DFT results

formula, space group, case, functional, remark, result, observed
tetragonal C1 N2 Nb1 Zr2, "I4mm, no. 107", with the lattice vectors of HfZr2CN2, HSE06, -, density of states within about 0.2 eV of the Fermi level 0.275 states/eV per atom, -
orthorhombic In1 Mg2 Pt5, "Pbam, no. 55", -, r²SCAN, -, resistivity times mean free path along worst axis 20.9 ×10⁻¹⁶ Ω m², -
KNaLi4Ag2I8, Cm, -, HISS, -, volume 38 Å³/atom, -
monoclinic Cd2 Fr2 S1 Te2, "C2/m, no. 12", -, r2SCAN+rVV10, -, "electrons per atom (filled shells, S 3p) 5.3; band centre from the valence band top (filled shells, S 3p) -1.16 eV", -
SrMg2PtGe, I4mm, -, r²SCAN, -, mean Bader charge (Sr) 1.40 e; mean Bader charge (Mg) 1.49 e; mean Bader charge (Pt) -2.47 e; mean Bader charge (Ge) -1.93 e, -
triclinic C14H12N2O, "P-1, no. 2", -, r2SCAN+rVV10, -, energy above hull 179 meV/atom; cohesive energy 5.20 eV/atom; density 1.34 g/cm³, -
monoclinic F7 Hf1 La1, "P21, no. 4", -, r²SCAN, signs depend on the cell's orientation, Pockels coefficient (r63) -0.04 pm/V; Pockels coefficient (r41) -0.03 pm/V, -
monoclinic H1 O1 S1 Y1, "P21/m, no. 11", "(010)-oriented surface, d_slab = 7.7 Å", PBEsol, -, surface electron affinity 2.2 eV, -
Ag(111) on Li2SiO3(100), -, -, r2SCAN+rVV10, this method failed a lab check: a work of adhesion's change between two substrates, work of separation 0.46 J/m²; work of adhesion (at most twice the metal's surface energy) 0.46 J/m²; contact angle 129 degrees, -
BiPdSnO6, P-31c, -, r²SCAN, -, formation energy -1.1 eV/atom, -
cubic Mg1 O8 Ti4, "F-43m, no. 216", -, r2SCAN+U, -, quadrupole coupling size (Ti) 19.5 MHz; highest NQR line (Ti) 4.15 MHz, -
rhombohedral Cd3 Np1 O6, "R-3, no. 148", -, r2SCAN shifted to the HSE06 gap, -, refractive index at 589 nm (across c) 2.16; refractive index at 589 nm (along c) 2.14, -
Pnma SrCaSi(100)/Cmce P(010), -, -, r2SCAN+rVV10 with HSE06 band edges, -, valence offset (film less substrate) 0.20 eV; conduction offset (film less substrate) 0.65 eV, -
tetragonal Cs4 Ir1 O5, "I4, no. 79", -, r²SCAN, -, formation energy -1.3 eV/atom, -
orthorhombic Hg1 Mg2 S3, "Fdd2, no. 43", -, r²SCAN, -, elastic constant (C44) 27.9 GPa; elastic constant (C55) 28.0 GPa; elastic constant (C66) 10.2 GPa, -
orthorhombic Pa1 Po4 Tl3, "Cmmm, no. 65", -, r2SCAN+rVV10, -, "electrons per atom (filled shells, Tl 6p) 1.1; band centre from the valence band top (filled shells, Tl 6p) -3.60 eV; electrons per atom (filled shells, Po 6p) 4.1; band centre from the valence band top (filled shells, Po 6p) -2.28 eV", -
Ni3Sn, Fm-3m, -, r²SCAN, elastically unstable, elastic constant (C11) 174 GPa; elastic constant (C12) 191 GPa; elastic constant (C44) 112 GPa, -
cubic LiF (lithium fluoride), "Fm-3m, no. 225", -, r2SCAN+D3, -, formation energy -3.2 eV/atom, "formation enthalpy = -616.9 kJ/mol (298 K, NIST-JANAF thermochemical tables)"
klockmannite copper(II) selenide, -, spin-paired calculation, r2SCAN+rVV10, -, formation energy -0.2 eV/atom, CuSe (P63/mmc): formation enthalpy = -39.5 kJ/mol (298 K)
orthorhombic Ba1 Ge2 Li1, "Pnma, no. 62", -, r²SCAN, -, bulk modulus 39 GPa, -
Na2CeBr6, P-31c, -, r2SCAN+rVV10 shifted to the HSE06 gap, -, computed onset above band gap 0.19 eV; onset of direct absorption at 10 per μm 2.92 eV; direct absorption at 589 nm 0.00 per μm; efficiency of an ideal solar cell 0.5 μm thick by direct absorption 6.3 %, -
rutile hafnium oxide, "P42/mnm, no. 136", -, r²SCAN, -, electronic permittivity by r2SCAN 4.37, HfO2 (phase not stated): electronic permittivity = 4 (from refractive index squared)
orthorhombic ordered MgS0.25Se0.75, "Pmn21, no. 31", -, LDA, -, formation energy -1.3 eV/atom, -
orthorhombic Cu2 Sc1 Zn5, "Immm, no. 71", -, r²SCAN, -, plasma frequency 5.94 eV; rms Fermi velocity 7.43 ×10⁵ m/s; resistivity times mean free path 11.2 ×10⁻¹⁶ Ω m²; lowest plasma frequency 5.42 eV; highest plasma frequency 6.44 eV; resistivity times mean free path along best axis 10.2 ×10⁻¹⁶ Ω m², -
monoclinic C8H4CaO4, "P21/c, no. 14", -, HSE06, -, computed band gap 5.2 eV, -
Ca2Ni3RuSi4, P-4m2, -, r²SCAN, -, field gradient Vzz (Ca) 0.48 ×10²¹ V/m²; field gradient's asymmetry (Ca) 0.54; quadrupole coupling size (Ca) 0.472 MHz; highest NQR line (Ca) 0.098 MHz; field gradient Vzz (Ru) 2.79 ×10²¹ V/m²; field gradient's asymmetry (Ru) 0.00, -
orthorhombic Ti2C (dititanium carbide), "Pnma, no. 62", -, r²SCAN, -, wavelength (dip in reflectance) 530 nm; reflectance (dip in reflectance) 39 %, -
monoclinic O1 S2 Y2, "P21/c, no. 14", p-type carriers, r2SCAN + SOC, -, Seebeck coefficient at 900 K (doping 1e+18 per cm³) 735 μV/K; Seebeck coefficient at 900 K (doping 1e+19 per cm³) 537 μV/K; Seebeck coefficient at 900 K (doping 1e+20 per cm³) 342 μV/K; Seebeck coefficient at 900 K (doping 1e+21 per cm³) 166 μV/K, -
Li2CaPaF8, I-4, -, r²SCAN, -, other spins edge below the valence band top 5.37 eV; other spins edge above the conduction band bottom 0.64 eV, -
orthorhombic Nb1 Si6 Ti2, "C222, no. 21", "neutral hydrogen interstitial defect, 36-atom host supercell", r2SCAN+SOC, -, density of states within about 0.4 eV of the Fermi level 0.278 states/eV per atom, -
monoclinic Cu1 O8 Tm1 W2, "P2/c, no. 13", -, r²SCAN, -, mean Bader charge (Tm) 2.29 e; mean Bader charge (Cu) 0.96 e; mean Bader charge (W) 3.06 e; mean Bader charge (O) -1.17 e, -
orthorhombic Hf3 S4, "Cmmm, no. 65", -, r²SCAN, -, elastic constant (C11) 165 GPa; elastic constant (C12) 40.6 GPa; elastic constant (C13) 119 GPa; elastic constant (C22) 296 GPa; elastic constant (C23) 25.8 GPa; elastic constant (C33) 185 GPa, -